Computed values

## YBiO4 (I41/a)
r²SCAN+rVV10 results
total magnetic moment per atom: 0.00 μ_B/atom

## MgTe9 (C2)
r²SCAN+rVV10 results
total magnetic moment per atom: 0.00 μ_B/atom

## L21 FeCo2Ge, -0.8% axial strain in the [111] direction
HSE06 results
total magnetic moment per atom: 1.50 μ_B/atom
lab value: unstrained FeCo2Ge (Fm-3m): saturation moment per atom = 1.427 μB (polycrystal, 1.8 K, VSM)

## LaAg8Al4 (I4/mmm)
r2SCAN results
total magnetic moment per atom: 0.00 μ_B/atom

## La6FeGe2S14 (P3)
r2SCAN results
total magnetic moment per atom: 0.17 μ_B/atom

## pilsenite (Bi4Te3) (R-3m)
PBEsol results
total magnetic moment per atom: 0.00 μ_B/atom

## CeScS3 (Pnma)
r2SCAN results
total magnetic moment per atom: 0.00 μ_B/atom

## Ce3IBr7 (P3m1)
r²SCAN+rVV10 results
total magnetic moment per atom: 0.36 μ_B/atom

## Ti5Mn3C (P4/mmm)
PBEsol results
total magnetic moment per atom: 0.00 μ_B/atom

## PbBiS2F (P4/nmm)
r²SCAN+rVV10 results
total magnetic moment per atom: 0.00 μ_B/atom

## ZnNiZrO5 (P-1)
r²SCAN+U results
total magnetic moment per atom: 0.00 μ_B/atom

## HgGe4Si3O12 (P63)
HSE06 results
total magnetic moment per atom: 0.00 μ_B/atom

## MnGaGe (P4/nmm), +2% (001) biaxial strain, out-of-plane dimension fixed
SOGGA results
total magnetic moment per atom: 0.58 μ_B/atom
lab value: unstrained MnGaGe (Cu2Sb type, P4/nmm): saturation moment per atom = 0.553 μB

## UCu5 (F-43m)
r2SCAN results
total magnetic moment per atom: 0.00 μ_B/atom

## R-manganese dioxide
r²SCAN+U results
total magnetic moment per atom: 0.00 μ_B/atom

## Ca3Fe2PbO9 (P-3m1), lattice parameters set to Ba3Fe2PbO9 values
r²SCAN+rVV10 results
total magnetic moment per atom: 0.53 μ_B/atom